Experimental results

compound	conventional cell volume (measured) [Å³]
RuS2 (pyrite, Pa-3, Z = 4)	176.6
Al3Pt2 (Ni2Al3 type, P-3m1, Z = 1, powder XRD with LaB6 standard)	79.27
Au (fcc, Fm-3m, 4 atoms per cell, not marked as room temperature, probably low temperature)	67.17
Ca2Pt3Ga (Y2Rh3Ge type, R-3m, hexagonal axes, 18 atoms per cell, single crystal, 298 K, single-crystal X-ray diffraction)	333.6
C5H4NS (P21/c, Z = 4, 153 K, diffraction)	481.4
C3H3O2N2 (P-1, 40 atoms per cell, 295 K, diffraction)	378.3
C4H4I (P21/c, 36 atoms per cell, 89 K, diffraction)	465
HfSn2 (P6422, Z = 3)	198.8